Simulation summary

In the lab, Na2O (Fm-3m) shows a volume of 14.25 Å³/atom (diffraction). sodium oxide (Na2O) (Fd-3m) was studied in PET-OMAD-S (machine-learned potential), where its volume per atom equals 40.9 A^3/atom.

Within r2SCAN + spin-orbit coupling, holes in barium hypophosphite (Ba(H2PO2)2) (Ccce) is found to have a S (600 K, doping 1e+18 cm⁻³) of 693 μV K⁻¹, a S (600 K, doping 1e+19 cm⁻³) of 495 μV K⁻¹, a S (600 K, doping 1e+20 cm⁻³) of 298 μV K⁻¹ and a S (600 K, doping 1e+21 cm⁻³) of 119 μV K⁻¹.

NbCu3 (I4/mmm) was studied in MACE-MPA-0 (machine-learned potential) (remark: without LO-TO splitting), where its highest optical phonon frequency at Γ equals 212 1/cm.

K2IrH2F8 (P21/c) was studied in HSE06, where its calculated min. direct gap equals 2.44 eV.